Simulation summary

1. wolframite-type InVO4, nonmagnetic calculation: r²SCAN+rVV10 volume 11 Å³/atom; vs experiment: InVO4 (Cmcm): volume = 13.53 Å³/atom (diffraction)
2. hexagonal PdTe, uniaxial strain ε = -2.4% along [0001]: DFT (PBEsol) volume 21 Å³/atom; vs experiment: unstrained PdTe (P63/mmc): volume = 21.17 Å³/atom (diffraction)
3. AlBPSb (space group P3m1), +2.4% uniaxial strain along [0001]: DFT (r2SCAN) volume 20 Å³/atom
4. ordered Cd0.5Zn0.5S (space group P3m1): PET-OMAD-S (machine-learned potential) volume 22 Å³/atom
5. BiGaO3 (space group Cm): rev-vdW-DF2 volume 13 Å³/atom
6. BeMnO2 (space group P-4m2): r²SCAN+U+rVV10 volume 9 Å³/atom
7. KCaH3 (space group Pnma): r²SCAN+rVV10 volume 17 Å³/atom
8. WMoSi (space group R3m): PW91 volume 15 Å³/atom